First-principles data

Within r2SCAN with spin–orbit coupling, p-type conduction in SrGe6N8 (Imm2, #44) is found to have a Seebeck coefficient at 600 K (doping 1e+18 per cm³) of 750 μV/K, a Seebeck coefficient at 600 K (doping 1e+19 per cm³) of 552 μV/K, a Seebeck coefficient at 600 K (doping 1e+20 per cm³) of 354 μV/K and a Seebeck coefficient at 600 K (doping 1e+21 per cm³) of 160 μV/K.

Within r2SCAN with spin–orbit coupling, conduction electrons in NaGaCl4 (P2_12_12_1, #19) is found to have a Seebeck coefficient at 300 K (doping 1e+18 per cm³) of -423 μV/K, a Seebeck coefficient at 300 K (doping 1e+19 per cm³) of -230 μV/K and a Seebeck coefficient at 300 K (doping 1e+20 per cm³) of -78 μV/K.

PdCuSn4 (P4/mmm, #123) (with the lattice vectors of PdAgSn4) was studied in PET-OMAD-S (machine-learned potential), where its shear modulus (Hill average) equals 13.79 GPa, its Young's modulus (Hill average) equals 38.22 GPa, its elastic constant C11 equals 74.55 GPa, its elastic constant C12 equals 55.94 GPa, its elastic constant C13 equals 40.62 GPa and its elastic constant C33 equals 79.32 GPa.

LiMoCl6 (P1, #1) was studied in r2SCAN+U+rVV10, where its mean Bader basin volume (Li) equals 3.4 Å³, its mean Bader basin volume (Mo) equals 11.3 Å³ and its mean Bader basin volume (Cl) equals 28.4 Å³.

α-MnC2O4·2H2O was studied in r2SCAN+U+rVV10, where its electrons per atom (filled shells, O 2p) equals 4.8 and its band centre from the valence band top (filled shells, O 2p) equals -4.79 eV.

Within HSE06 with spin–orbit coupling, ZrTe5 (Cmcm, #63) is found to have a undoped conductivity over relaxation time (a, 300 K) of 1.4 ×10¹⁸ per Ω m s, a undoped conductivity over relaxation time (a, 600 K) of 8.6 ×10¹⁸ per Ω m s and a undoped conductivity over relaxation time (a, 900 K) of 22 ×10¹⁸ per Ω m s.

Within DFT (PBEsol), ZnYAl4 (Immm) is found to have a lowest optical phonon at the zone centre (negative if imaginary) of 46.07 cm⁻¹, an electron-phonon coupling constant λ of 0.450 and an electrons' mean free path at 300 K of 8.174 nm.

Within HISS+SOC, InAlP2 (I-42d, #122) (under biaxial strain of +3% in the (001) plane) is found to have a lowest optical phonon at the zone centre (negative if imaginary) of 95.43 cm⁻¹.

Within r2SCAN with HSE06 band edges, a Sn antisite on the Ba site in Ruddlesden-Popper Ba2SnO4 (I4/mmm, #139) (growth conditions most conducive to defect formation) is found to have a formation energy with Fermi level at valence band top (charge +1) of 0.34 eV and a formation energy with Fermi level at valence band top (charge 0) of 1.82 eV.

Within r2SCAN meta-GGA, Ag6ZnSn (Amm2, #38) is found to have a states at Fermi level with spin-orbit coupling of 0.28 per eV per atom.

Within r2SCAN meta-GGA, Cs3Au2Br (Immm, #71) is found to have a nearest neighbours (Cs–Au) of 3.64 Å and a nearest neighbours (Cs–Br) of 3.64 Å.

Within r2SCAN+rVV10, RbI3 (Pnma) is found to have a rms displacement at 298 K (Rb, a) of 0.203 Å, a rms displacement at 298 K (Rb, b) of 0.199 Å, a rms displacement at 298 K (Rb, c) of 0.223 Å, a rms displacement at 298 K (I, a) of 0.182 Å, a rms displacement at 298 K (I, b) of 0.188 Å and a rms displacement at 298 K (I, c) of 0.188 Å.

Cu2HgSiSeS2Te (Cm) (+1% uniaxial strain along [001]) was studied in DFT (PBEsol), where its energy relative to the unstrained cell equals 0.430 meV/atom and its uniaxial stress, positive in tension equals 0.632 GPa.

In experiments on FePt (P4/mmm), the shear modulus is 90.5 GPa (293 K, electromagnetic acoustic resonance) and the Young's modulus is 237.2 GPa (293 K, electromagnetic acoustic resonance). FePt (Imma) was studied in r2SCAN meta-GGA, where its shear modulus equals 79 GPa and its Young's modulus equals 212 GPa.

Within DFT (PBEsol), Ta2Ti3CN4 (P-6m2) is found to have a lowest optical phonon at the zone centre (negative if imaginary) of 88.71 cm⁻¹.

A substitutional Cl impurity at the O site in TiSnO3 (P2_1/m, #11) (on the 2e position, fractional coordinates 0.81, 0.25, 0.33) was studied in r2SCAN+rVV10 with HSE06 band edges, where its unpaired electrons (charge +1) equals 0.00, its unpaired electrons (charge 0) equals 1 and its unpaired electrons (charge -1) equals 0.00.